Simulation summary

crystal & symmetry & system & expt. & functional & remark & result \\
\hline
CuAuCrO5 & #12 & - & - & r2SCAN+U & - & average volume per atom 19.2 Å3/atom \\
C14H14Cl2CoN4 & #4 & - & - & r2SCAN+rVV10 & - & cobalt electric field gradient (V_zz) -4.52 ×10²¹ V/m²; EFG asymmetry parameter η at the Co site 0.61; magnitude of the Co quadrupole coupling constant 45.9 MHz; highest zero-field quadrupole resonance frequency of the Co nuclei 9.44 MHz \\
Fe2CrAl & P4mm & - & Fe2CrAl (Fm-3m): saturation moment per atom 0.3952 μB (2 K, SQUID) & r2SCAN & - & net magnetization 0.00 μB/atom \\
C9H16N2O4S & #4 & - & - & r2SCAN+rVV10 & - & mean Bader basin volume V_Bader of C 7.7 Å3; mean Bader basin volume V_Bader of H 5.2 Å3; mean Bader basin volume V_Bader of O 18.3 Å3; mean Bader basin volume V_Bader of N 14.4 Å3; mean Bader basin volume V_Bader of S 7.8 Å3 \\
MnGaRuO6 & P42nm & - & - & r2SCAN+U & - & DOS at the Fermi level 0.079 per eV per atom \\
SrMnSbO6 & P312 & - & - & r2SCAN+U & - & single-axis rms displacement u_rms (Sr, 298 K) 0.100 Å; single-axis rms displacement u_rms (Mn, 298 K) 0.087 Å; single-axis rms displacement u_rms (Sb, 298 K) 0.083 Å; single-axis rms displacement u_rms (O, 298 K) 0.101 Å \\
CdPbF6 & #148 & at a pressure of 6 GPa & - & PBEsol+U & - & computed energy band gap 2.51 eV \\
CsHgGaF6 & #149 & - & - & HSE06 & - & unit-cell parameter a 5.782 Å; lattice constant c 6.276 Å; ρ_calc 4.727 g cm⁻³; ⟨d_NN⟩ 2.080 Å; minimum first-shell distance around Cs 3.021 Å; maximum first-shell Cs–neighbour separation r_max 3.021 Å \\
NiPtBi3 & #11 & uniaxial [001] strain of -1.5% & - & r2SCAN+rVV10 & - & density of states within about 0.2 eV of the Fermi energy 0.513 states/eV per atom \\
Sc3Ni2Cu & #164 & - & - & PBEsol & - & ΔH_f -0.42 eV/atom \\
Co3Fe(PO4)4 & #6 & - & - & r2SCAN+U shifted to the HSE06 gap & - & refractive index along the b axis at 589 nm 1.90; index of refraction at 589 nm along a principal axis tilted 22° from a 2.10; refractive index at 23° from [001] at a wavelength of 589 nm 2.29 \\
delafossite AgNiO2 & #166 & - & - & r2SCAN+U & - & energy above the hull (EAH) 0.0 meV atom⁻¹; ρ_calc 7.18 g cm⁻³ \\
cubic AlP & - & - & - & r2SCAN+rVV10 & - & G-modulus 51 GPa; E 129 GPa \\
CaPtF6 & #148 & - & - & r2SCAN & - & elastic stiffness C11 30.8 GPa; elastic stiffness C12 0.9 GPa; elastic stiffness C13 19.5 GPa; elastic stiffness C33 51.4 GPa; elastic stiffness C44 30.0 GPa; elastic stiffness C14 -13.5 GPa \\
CoAlSi & #11 & at a pressure of 3 GPa & - & LDA & - & lowest zone-centre optic mode frequency (negative when imaginary) 188.3 cm^-1 \\
SnSbBS4 & #4 & - & - & r2SCAN+rVV10 and r2SCAN & signs depend on the cell's orientation & piezoelectric constant d34 -5.6 pC/N; piezoelectric constant d36 0.6 pC/N \\
Ca3Y2Sb3O14 & #12 & - & - & HSE06 & - & magnitude of the largest O magnetic moment within atomic spheres 0.34 μ_B \\
V3Se4 & #12 & - & - & r2SCAN & - & opaque-surface solar absorptance α_sol 64 %; visible light transmittance of a 10 nm film 44 %; width of the photon-energy range with hyperbolic dispersion 0.00 eV; absorptive part ε_2 of the interband dielectric function averaged from 800 to 2500 nm 7.6 \\
Rb2KCaCl5 & Immm & - & - & r2SCAN+rVV10 & - & energy above the hull (EAH) 74 meV atom⁻¹; cohesive energy (E_coh) 3.68 eV/atom; ρ_calc 2.37 g cm⁻³ \\
C6H4Cu2N2S2 & #40 & - & - & HSE06 & - & computed smallest direct band-gap energy E_g,dir 2.49 eV; computed band gap in the presence of spin-orbit coupling 2.49 eV \\
Cu(111) deposited on Rb2O(111) & - & - & - & r2SCAN+rVV10 & this method failed a lab check: work of separation & interface separation energy 0.559 J/m2 \\
Fe3Co4Ge2 & #164 & (0001) slab, terminated by half a layer of Ge, with Co and Fe beneath & - & r2SCAN & - & mean specific surface energy 2.27 J/m2; mean tensile surface stress averaged over in-plane directions 2.0 N/m \\
TiAu8Al2 & #12 & - & - & r2SCAN & - & titanium electric field gradient (V_zz) 2.93 ×10²¹ V/m²; EFG asymmetry parameter η at the Ti site 0.23; magnitude of the Ti quadrupole coupling constant 17.5 MHz; highest zero-field quadrupole resonance frequency of the Ti nuclei 3.73 MHz; aluminum electric field gradient (V_zz) -1.99 ×10²¹ V/m²; EFG asymmetry parameter η at the Al site 0.14 \\
Y2Se3 & #70 & - & - & r2SCAN+rVV10 with HSE06 band edges & - & p-type Fermi-level pinning energy relative to the valence band maximum 0.71 eV; n-type doping limit below the CBM -0.87 eV \\
CuMg2(PO4)2 & #2 & - & - & r2SCAN+U & - & net magnetization 0.08 μB/atom \\
SrPd(IO3)4 & P1 & - & - & r2SCAN & - & average volume per atom 16.1 Å3/atom \\
MgCdZn2S4 & #111 & - & - & r2SCAN & - & lowest zone-centre optic mode frequency (negative when imaginary) 70.86 cm^-1; direction-averaged optical dielectric constant 4.986; directionally averaged long-wavelength refractive index 2.233; extraordinary minus ordinary refractive index -0.001 \\
InP(100)/CdGeAs2(100) interface, coincidence cell 3 & - & - & - & r2SCAN+rVV10 with dielectric-dependent hybrid r2SCAN band edges & not checked against measurements & VBM of InP relative to CdGeAs2 -0.51 eV; CBM of InP relative to CdGeAs2 0.57 eV \\
AuSiP & R3m & - & - & r2SCAN with spin–orbit coupling & The undoped crystal's own electrons and holes change the coefficient by 10 μV/K or more up to 10¹⁹ per cm³ at 900 K, and the second set's often at heavier doping and lower temperature too. Those values hang on the gap, and on giving electrons and holes the same relaxation time. r2SCAN usually makes a gap too narrow. HSE06 gives these bands a gap of 1.34 eV & intrinsic thermopower at 600 K with a scattering rate proportional to the density of states -803 μV K⁻¹; intrinsic thermopower at 900 K with a scattering rate proportional to the density of states -534 μV K⁻¹ \\
RuAgGaAl & F-43m & - & - & MACE-MPA-0 (machine-learned potential) & - & lowest zone-centre optic mode frequency (negative when imaginary) 116.0 cm^-1 \\
SrCaSnSiO4I2 & #2 & - & - & r2SCAN & - & incompressibility 26 GPa \\
Rh2NbIn & #139 & (213) slab & - & r2SCAN+rVV10 & - & surface energy γ 2.22 J/m2 \\